Simulation summary

When CdInAlSe4 (space group I-4, #82) is calculated with an optimally tuned hybrid (PBE-based), the tuned short-range Fock exchange fraction α is 33.1 % and the spread of the WF selected for tuning is 2.77 Å².
We ran EAM (force field) on hcp ruthenium metal (space group P63/mmc, #194) (at p = 6 GPa) and found that its lowest zone-centre optic mode frequency (negative when imaginary) is 149.1 cm-1.
When Cs2LiAlSb2 (space group Ibam, #72) is calculated with r2SCAN+rVV10, the density ρ is 4.41 g/cm^3, the energy relative to competing phases is -51 meV/atom and the cohesive energy per atom is 2.76 eV per atom.
We ran DFT (PBE) on YAlO3 (space group R-3c) and found that its CBM effective mass is 1.08 mₑ.
When Ge9Si (space group R3m) (-1.5% biaxial strain in the (0001) plane) is calculated with DFT (PBEsol), the ε_⊥ (normal to the (0001) plane) is 0.579 %.
We ran DFT-LDA on zinc-blende ZnSe (space group F-43m, #216) and found that its directional harmonic mean hole mass ⟨1/m_h*⟩⁻¹ is 0.199 mₑ. Experimentally, it has a hole mass of 0.6 m_e (density-of-states).
When the 10 nm Al4Ga14In18N36 film with Li–O defect complexes is calculated with HSE06 multiphonon and radiative capture in SRH statistics, the log₁₀ τ_SRH is -8.58 s.
When Tl4V2O7 (thallium pyrovanadate) (space group R-3m, #166) is calculated with r2SCAN meta-GGA, the volume per atom is 23.0 Å3/atom. Experiment gives Tl4V2O7 (P-3m1) a volume of 18.17 Å³/atom (293 K, diffraction).
When full-Heusler YPd2Sn is calculated with isotropic Eliashberg theory in PBEsol, the isotropic Eliashberg T_c is 5.1 K. In experiments on it, the superconducting temperature is 4.92 K (D0_3 (BiF3 type)).
When KMnO2 (space group Pna21, #33) is calculated with r2SCAN+U, the density ρ is 3.44 g/cm^3.
When K6Pr4Te5 (space group P-3m1, #164) is calculated with r2SCAN meta-GGA, the volume per atom is 47.9 Å3/atom.
When ZnGeN2 (zinc germanium nitride) (space group R-3m, #166) ((0001) plane strained biaxially by +1%, remaining dimensions unchanged) is calculated with MACE-MPA-0 (machine-learned potential), the strain energy is 2.956 meV/atom and the direction-averaged in-plane stress σ_ip (positive for tension) is 4.628 GPa.
We ran r2SCAN+rVV10 on Pb2TeO2F4 (space group C2/m, #12) and found that its density ρ is 6.81 g/cm^3, its energy relative to competing phases is 72 meV/atom and its cohesive energy per atom is 4.02 eV per atom.
When ClF2 (space group P1) is calculated with r2SCAN+rVV10, the computed minimum direct band gap is 2.96 eV.
We ran r2SCAN meta-GGA on SrPt2Sb2 (space group P4/nmm, #129) and found that its density ρ is 10.23 g/cm^3, its energy relative to competing phases is 2 meV/atom, its cohesive energy per atom is 4.50 eV per atom and its DOS at the Fermi level is 0.51 per eV per atom.
We ran DFT (PBE) on W2Ni3Si (space group P63/mmc, #194) and found that its computed band gap E_g is 0.00 eV.
We ran VASP (PBEsol with hybrid band edges) on Cu2O doped to 10^17.6 cm⁻³ with lithium, grown at 300 °C in 10^−0.5 bar of hydrogen with the anion chemical potential a fraction 1 of the way from the anion-poor to the anion-rich limit, and subsequently annealed at 300 °C (remark: hydrogen from H2 or its compound with the anion, whichever gives it the lower chemical potential) and found that its log₁₀ of the valence-band hole concentration in cm⁻³ is 17.00, its log10 of the compensating charge density in cm⁻³ is 15.45 and its solute supersaturation Δμ is -0.158 eV.
We ran optB88-vdW on a 2D sheet of CdI2-type hafnium disulphide (2-layer slab) and found that its surface EA is 5.39 eV.
When Ca3Ag3SbPAs (space group P-6, #174) ((0001) in-plane biaxial strain of +0.5%) is calculated with SevenNet-0 (machine-learned potential), the volume per atom is 22.5 Å3/atom.
We ran r2SCAN meta-GGA on Cs5CoCl4F4 (space group Pm, #6) and found that its formation energy is -2.33 eV per atom.
When zinc-blende ZnTe (+1% [111] uniaxial strain) is calculated with vdW-DF-C09, the computed band gap E_g is 1.15 eV. In experiments on unstrained ZnTe (zinc blende, F-43m), the band gap is 2.25 eV.
We ran r2SCAN meta-GGA on NiCO3 (nickel(II) carbonate) (space group R-3c, #167) ((0001) in-plane biaxial strain of +0.5%) and found that its computed E_g^dir is 3.015 eV.
When rock-salt LiBr (space group Fm-3m) (at 5 GPa) is calculated with DFT (PBEsol), the VRH Poisson's ratio is 0.253, the polycrystalline longitudinal elastic wave velocity v_l is 4.620 km/s, the transverse sound velocity v_t of the polycrystalline aggregate is 2.657 km/s and the Θ_D (elastic) is 339.2 K. In experiments on LiBr (Fm-3m) at ambient pressure, the Poisson's ratio is 0.267 (single crystal, 300 K) and the longitudinal speed of sound is 3.62 km/s (at 298 K). In experiments on LiBr (rock salt, Fm-3m) at ambient pressure, the transverse speed of sound is 2.059 km/s (300 K, Hill average of single-crystal elastic constants, ultrasonic pulse) and the Debye temperature is 247.8 K (300 K, from elastic constants, Hill average of room-temperature elastic constants).
When Lu4CO2Se2 (space group R-3m, #166) is calculated with rev-vdW-DF2, the density ρ is 9.63 g/cm^3.
When Ba3Tb8C4Cl14 (space group P-3, #147) is calculated with r2SCAN+rVV10, the shear modulus is 13.4 GPa and the elastic modulus is 34.5 GPa.
We ran DFT (PBE) on LaCoSi (space group P213, #198) and found that its magnetic moment is 0.00 μB/atom.
We ran DFT (PBE) on BeZnS2 (space group P-4m2, #115) and found that its volume per atom is 17.2 Å3/atom.
We ran r2SCAN meta-GGA on GdPdAuIn (space group R-3m, #166) and found that its density ρ is 11.57 g/cm^3, its cohesive energy per atom is 4.26 eV per atom and its DOS at the Fermi level is 0.48 per eV per atom.
We ran DFT (PBEsol) on rock-salt ScSb (space group Fm-3m) (+1% biaxial strain in the (110) plane) and found that its lowest zone-centre optic mode frequency (negative when imaginary) is 208.6 cm-1, its electron-phonon coupling strength λ is 0.118 and its electronic mean free path ℓ at 300 K is 24.96 nm.
When Ti6Si2B (space group P-62m) is calculated with r2SCAN meta-GGA, the shear modulus is 112 GPa and the elastic modulus is 271 GPa.
When K2AgBi (space group Cmcm, #63) is calculated with HSE06 hybrid DFT, the volume per atom is 36.6 Å3/atom. In experiments on K2AgBi (C2221), the volume is 35.01 Å³/atom (diffraction).
When ScInOCl2 (space group Cmcm, #63) is calculated with r2SCAN+rVV10 with independent particles and HSE06's gap, at long wavelengths, the long-wavelength birefringence in the independent-particle approximation is 0.073 and the index of refraction n(λ → ∞) at the independent-particle level is 2.10.